First-principles data

At the DFT-r2SCAN level, SrAgSCl in P4/nmm (-1.2% uniaxial strain along [001]) shows a mean transverse strain ε_trans of 0.402 %.
According to r2SCAN+rVV10, NaScSe2O6 in Pnma has a lattice constant a of 12.641 Å, a lattice parameter b of 5.480 Å and a c-axis length of 8.083 Å. Experimentally, it has a = 12.807, b = 5.465, c = 8.141 Å (298 K, diffraction, on the paper's own axes).
According to DFT-PBEsol, titanium carbide (Ti3C) in Cmmm (remark: without LO-TO splitting) has a highest phonon wavenumber at q = 0 (without LO–TO splitting) of 706 cm⁻¹.
According to DFT-r2SCAN, Nb2V5W4 in P-1 has an interband ε_2 at 3 eV of 20 and an interband ε_2 at 5 eV of 17.
At the DFT-r2SCAN level, SrInSn in P63/mmc shows a formation energy per atom of -0.63 eV atom⁻¹.
According to DFT-r2SCAN, GaB3Sb3As in Pmm2 has a cell volume per atom of 19.2 Å³/atom.
According to r2SCAN+rVV10, R-3c LaAlO3(10-11) on R-3m GaGeTe(0001), fit 2 has an ideal work of separation (W_sep) of 0.290 J m⁻², a minimum distance across the interface d_min of 3.19 Å and a dipole potential step across the interface of -0.0598 eV.
According to DFT-r2SCAN, intermetallic MnIr4Al5 in P4/mmm has a single-crystal elastic constant C11 of 390 GPa, a single-crystal elastic constant C12 of 102 GPa, a single-crystal elastic constant C13 of 142 GPa, a single-crystal elastic constant C33 of 245 GPa, a single-crystal elastic constant C44 of 139 GPa and a single-crystal elastic constant C66 of 130 GPa.
At the r2SCAN+rVV10 level, PdNaH2F8 in P-1 shows a calculated smallest valence-to-conduction band separation at the same k-point of 0.26 eV.
According to DFT-r2SCAN, intermetallic VNi6Rh2 in C2/m has a Ni–Ni nearest-neighbor distance of 2.45 Å and a minimum vanadium–rhodium bond distance d_min of 2.48 Å.
At the DFT-HSE06 level, Sr2EuB2O6 in C2/m shows a calculated smallest valence-to-conduction band separation at the same k-point of 1.33 eV.
According to HSE06 + spin-orbit coupling, holes in Rb2PtAs2 in Cmcm has a thermopower at 900 K for a doping level of 1e+18 cm⁻³ of 501 μV/K, a thermopower at 900 K for a doping level of 1e+19 cm⁻³ of 500 μV/K, a thermopower at 900 K for a doping level of 1e+20 cm⁻³ of 302 μV/K and a thermopower at 900 K for a doping level of 1e+21 cm⁻³ of 91 μV/K.
According to DFT-r2SCAN, gadolinium yttrium oxide (Gd3Y13O24) in C2 has a mean Gd on-site force constant of 251 N/m, a mean Y on-site force constant of 244 N/m and a mean O on-site force constant of 161 N/m.
At the HSEsol level, SrPbCdO2Br2 in Cm shows a lowest zone-centre optic mode frequency (negative when imaginary) of 60.14 cm⁻¹.
At the r2SCAN+rVV10 level, iron niobium selenide (FeNb3Se10) in Pm shows a plasma energy ħω_p of 1.54 eV, an rms band velocity at the Fermi level of 2.62 ×10⁵ m/s, a ρ_0 × λ of 58.6 ×10⁻¹⁶ Ω m², a minimum plasma frequency of 0.43 eV, a plasma frequency along the direction where it is highest of 2.53 eV and a ρλ product along the best axis of 22.3 ×10⁻¹⁶ Ω m².
At the DFT-HSE06 level, In4Hf3O12 in R3 shows a calculated smallest valence-to-conduction band separation at the same k-point of 4.31 eV.
At the DFT-r2SCAN level, MoMn3Ge2C2 in P3m1 shows a DOS near E_F (about ±0.2 eV) of 0.530 states/eV per atom, a spin polarization around the Fermi energy of 8.66 % and a largest atomic spin magnetic moment of 2.245 Bohr magnetons.
According to HSE06+D3, CS2 in Pbcn has a crystal density of 1.390 g/cc, an average nearest-neighbor distance ⟨d_NN⟩ of 1.542 Å, a lattice constant a of 6.091 Å, a lattice parameter b of 8.015 Å, a c-axis length of 7.454 Å and an avg. 1NN shell distance (S site) of 1.542 Å. Experimentally, CS2 (Cmce) has a density of 1.554 g/cm³.
According to r2SCAN+rVV10, the (001) face of cobalt iridium selenide (CoIrSe3) in P21/c (no spin) has a surface energy γ of 0.94 J m⁻².
According to DFT-r2SCAN, Li2Sr6Cr2ON8 in P-1 has a single-crystal elastic constant C11 of 137 GPa, a single-crystal elastic constant C12 of 51.9 GPa, a single-crystal elastic constant C13 of 50.9 GPa, a single-crystal elastic constant C22 of 184 GPa, a single-crystal elastic constant C23 of 70.7 GPa and a single-crystal elastic constant C33 of 99.1 GPa.
At the r2SCAN + spin-orbit coupling level, valence-band holes in Nb2SbO7F in Cmmm shows a peak relaxation-time-normalized power factor at 300 K of 15 ×10¹⁰ W/(m K² s), a peak relaxation-time-normalized power factor at 600 K of 31 ×10¹⁰ W/(m K² s) and a peak relaxation-time-normalized power factor at 900 K of 43 ×10¹⁰ W/(m K² s).
At the PET-OMat-S (machine-learned potential) level, intermetallic LaCu2Ga3 in P6/mmm (+0.8% biaxial strain in the (10-10) plane) (remark: without LO-TO splitting) shows a highest phonon wavenumber at q = 0 (without LO–TO splitting) of 225 cm⁻¹.
At the DFT-r2SCAN level, Fe5Ir3 in Cmmm shows a d ln μ/d ln V of the magnetic moment μ of 0.30 and a bulk modulus of elasticity of 237 GPa.
At the DFT-r2SCAN level, intermetallic CrRhSn2 in Amm2 shows a formation energy per atom of -0.19 eV atom⁻¹.